Calculations on F-43m CuI(100) on P-4m2 AlInP₂(100) [zincblende (110)] with r2SCAN+rVV10 yield a work of separation per unit area of 0.788 J/m², a minimum atom–atom distance between film and substrate of 2.24 Å and an interface dipole of 0.814 eV.

Calculations on CsH2As [C2] with r²SCAN yield a directionally averaged hole effective mass (harmonic mean) of 0.627 m_e.

With r2SCAN+rVV10, we obtain for La₄SnAsTe₂ [P2/m] a bulk modulus K of 59 GPa.

With r²SCAN, we obtain for TiNbCP [P-6m2] an avg. Bader charge (Ti) of 1.64 e, an avg. Bader charge (Nb) of 1.55 e, an avg. Bader charge (C) of -1.90 e and an avg. Bader charge (P) of -1.30 e.

Calculations on In₃GaSn [P2₁/m] with r²SCAN yield a bandgap calculated with spin–orbit coupling (SOC) of 0.00 eV.

Calculations on FeCo₂ [C2/m] with r²SCAN (remark: metallic, and in good metals electrons carry most of the heat) yield a ratio of bulk modulus to shear modulus of 1.73, a longitudinal wave speed cL of 6.41 km s⁻¹, a vt of 3.66 km s⁻¹, an average speed of sound of 4.07 km s⁻¹, a Debye temperature (ΘD) of 541 K and a κL,min of 1.5 W m-1 K-1.

Calculations on InAs₃O₉ [Cc] with r²SCAN yield a highest linear electro-optical (Pockels) coefficient of 1.48 pm/V, a largest product of the cubed refractive index and the Pockels coefficient of 7.83 pm/V and a maximum electro-optic figure of merit n³r/ε (ε along the field) of 1.26 pm/V.

With r2SCAN+rVV10, we obtain for a disordered solid solution of Pb₀.₁₄₃Zn₀.₈₅₇Te [F-43m] (remark: The cell didn't keep the structure that is given, since its atoms moved up to 1.4 Å from their sites, so its values are those of a distorted form) an avg. interatomic distance for bonded Zn–Te pairs of 2.65 Å and an avg. interatomic distance for bonded Pb–Te pairs of 3.09 Å.

With r2SCAN+rVV10, we obtain for BiInSe₂ [C2/m] (remark: has imaginary modes) a min. phonon freq. (imag. as negative) of -17 cm^-1.

Calculations on Gd₂SiO₄Te [Pbcm] with r²SCAN yield a bulk modulus K of 119 GPa.

With r²SCAN, we obtain for HfZr₂N₃ [P-3m1] a density ρ of 9.37 g/cm^3, an energy relative to competing phases of 39 meV/atom, a cohesive energy Ec of 7.29 eV atom⁻¹ and a density of states at the Fermi level of 0.32 per eV per atom.

Calculations on Tl₂SiSe₃ [P-1] with HSE06 with spin–orbit coupling yield an undoped Seebeck coefficient along the best-conducting direction at 900 K of 186 μV K⁻¹, an intrinsic Seebeck coefficient along the second most conductive axis at 900 K of -20 μV K⁻¹ and a Seebeck coeff. (intrinsic, 3rd most conductive direction, 900 K) of -806 μV K⁻¹.

Calculations on Li₂ScGaTe₄ [I-4] with HSE06 yield a calculated lowest direct bandgap of 2.468 eV.

Calculations on P on Zr's site in monoclinic ZrO2 [P21/c] (in the growth that favours it most) with r2SCAN with HSE06 band edges yield a formation energy with the Fermi level at midgap of 2.16 eV.

With r2SCAN+U, we obtain for Sr₃YCrO₆ [R-3c] a Cr–O nearest-neighbor distance of 2.03 Å, an Y–O nearest-neighbor distance of 2.26 Å and a Sr–O nearest-neighbor distance of 2.54 Å.

With r²SCAN, we obtain for Ca₂Rh₄SbAs₃ [P-4m2] a ρλ along the worst axis of 54.6 ×10⁻¹⁶ Ω m².

Calculations on K₂EuTa₅O₁₅ [Pbam] with r²SCAN yield a c-axis hole mass mh,c of 2.4 m_e, a hole eff. mass (a direction) of 4.7 m_e and a hole effective mass along b of 43 m_e.

Calculations on Y₂HfN₃ [Immm] with r²SCAN yield a luminous transmittance of a 10 nm thick film of 94 %, a width of the hyperbolic region of 0.00 eV and a mean imaginary dielectric constant ε₂ due to interband transitions at wavelengths of 800 to 2500 nm of 3.4.

With r²SCAN, we obtain for V₂RhIr₃ [Cmmm] a m(V) of 0.55 Bohr magnetons and a m(Rh) of -0.13 Bohr magnetons.

Calculations on CePaC₂ [R-3m] with HSE06 yield a calculated bandgap energy of 0.0 eV.

Calculations on RbMgAuTe₂ [Cmme] with r2SCAN+rVV10 yield an electron effective mass of 0.42 m_e.

Calculations on electrons in AgSnAsTe3 [P21/m] with r2SCAN with spin–orbit coupling (remark: The undoped crystal's own electrons and holes change the coefficient by 10 μV/K or more up to 10¹⁹ per cm³ at 600 K and up to 10²⁰ at 900 K, and the second set's often at heavier doping and lower temperature too. Those values hang on the gap, and on giving electrons and holes the same relaxation time. r2SCAN usually makes a gap too narrow. HSE06 gives these bands a gap of 0.54 eV) yield a (PF/τ)_max (300 K) of 17 ×10¹⁰ W/(m K² s), a (PF/τ)_max (600 K) of 38 ×10¹⁰ W/(m K² s) and a (PF/τ)_max (900 K) of 61 ×10¹⁰ W/(m K² s).

With r2SCAN with spin–orbit coupling, we obtain for MnCoIr₆ [P4/mmm] a manganese orbital moment m_orb for S ∥ c of 0.092 Bohr magnetons and an orbital magnetic moment of manganese with spins along the a axis of 0.078 Bohr magnetons.

With r²SCAN, we obtain for Y2Ni2In3 [C2/m] a ρλ along the worst axis of 16.8 ×10⁻¹⁶ Ω m².

Calculations on Sc2PBi [P63/mmc] with HSE12s yield a density of states within about 0.4 eV of the Fermi energy of 0.281 states/eV per atom.

Calculations on chalcopyrite silver gallium selenide with r2SCAN+rVV10 yield a root-mean-square displacement of silver along the c axis at 298 K of 0.192 Å, an rms vibrational amplitude of silver in a direction perpendicular to c at 298 K of 0.191 Å, a root-mean-square displacement of gallium along the c axis at 298 K of 0.122 Å, an rms vibrational amplitude of gallium in a direction perpendicular to c at 298 K of 0.119 Å, a root-mean-square displacement of selenium along the c axis at 298 K of 0.147 Å and an rms vibrational amplitude of selenium in a direction perpendicular to c at 298 K of 0.124 Å.

With r²SCAN, we obtain for delafossite copper indium oxide [R-3m] a magnetization M of 0.0 μB per atom.

With HSE06, we obtain for vanadium oxydifluoride [P1] a calculated smallest direct band-gap energy Eg,dir of 2.43 eV.

With r2SCAN with HSE06 band edges, we obtain for NiGe on β-Ga2O3(100) (remark: this method failed its lab check) an n-type Schottky barrier height of 0.33 eV and a p-type Schottky barrier height of 3.85 eV.

Calculations on the Hg₀.₁₈₇₅Zn₀.₈₁₂₅S₀.₂₅Se₀.₇₅–Ge heterointerface (substrate: Ge(110)) with HSE06 with spin–orbit coupling (remark: this method failed a lab check: barrier for electrons) yield a band offset CBM(Ge) − CBM(Hg₀.₁₈₇₅Zn₀.₈₁₂₅S₀.₂₅Se₀.₇₅) of 0.189 eV.

Calculations on Ti₂AuN [Cmcm] with r²SCAN yield an interband imaginary permittivity ε″ at 3 eV of 12 and an interband imaginary permittivity ε″ at 5 eV of 9.2.

Experimentally, unstrained Mn3Ga (D0_22, I4/mmm) has a magnetic anisotropy constant of 1 MJ/m³ (298 K). Experimentally, unstrained Mn3Ga (I4/mmm) has an ordered moment of 3 μB (powder, for Mn, neutron diffraction). Calculations on D03 Mn₃Ga ((111) in-plane biaxial strain of +3%, no out-of-plane cell relaxation) with PBEsol yield a density of states within about 0.2 eV of the Fermi energy of 1.025 states/eV per atom, an average Fermi velocity of 1.552 10⁵ m/s, a highest spin moment of any atom of 2.923 Bohr magnetons, a magnetocrystalline anisotropy energy E_MCA (positive favors an easy axis) of -0.009 meV/atom, a MAE per unit volume (positive for easy-axis anisotropy) of -0.113 MJ/m³ and an orbital magnetic moment of the most magnetic element of 0.024 Bohr magnetons.